First-principles data

Hf₃Cr₂In₃ (space group Immm) by MACE-MPA-0 (machine-learned potential) (remark: not the ground state; doubtful: it relaxed to a cell whose proportions differ from the given one's by over 8%) => volume 19.7 Å3/atom
Ca₂Fe₂As₃P (space group Pm) by DFT (r2SCAN) => volume 19.5 Å3/atom
monoclinic CuF2 (space group P21/c) by r²SCAN+U => volume 11.4 Å3/atom [experiment: volume = 11.57 Å³/atom (diffraction)]
La₂AuInSe₅ (space group Cmc2₁) by r²SCAN+rVV10 => volume 26.0 Å3/atom
Rb₂AlHF₄ (space group P4/mmm) by DFT (r2SCAN) => volume 17.7 Å3/atom
CrRuP (space group Pnma), at 5 GPa by DFT (r2SCAN) => volume 13.0 Å3/atom
FrLa₃F₁₀ (space group Fm3̄m) by DFT (r2SCAN) => volume 17.2 Å3/atom
C₁₄H₈S₂ (space group P2₁/c) by MACE-MPA-0+D3(BJ) (machine-learned potential) => volume 11.2 Å3/atom
Rh₂TiIn (space group Fm3̄m) by DFT (r2SCAN) => volume 15.5 Å3/atom
RbPbCrF₆ (space group P3) by r²SCAN+U => volume 15.3 Å3/atom
TiV₂Ru₅B₂ (space group P4/mbm) by DFT (r2SCAN) => volume 12.3 Å3/atom
SrCa₂Bi₂ (space group P3̄m1) by DFT-PBEsol => volume 36.8 Å3/atom
La₈Ag₂Al (space group C2/m) by DFT (r2SCAN) => volume 32.0 Å3/atom
VCo4Si5 (space group P3m1) by DFT-PBEsol => volume 12.6 Å3/atom
CuTa₁₂Mo₁₁O₄₈ (space group Fmmm) by r²SCAN+U => volume 11.9 Å3/atom
HgZn₂S₂Te (space group Imm2) by DFT-PBEsol => volume 23.6 Å3/atom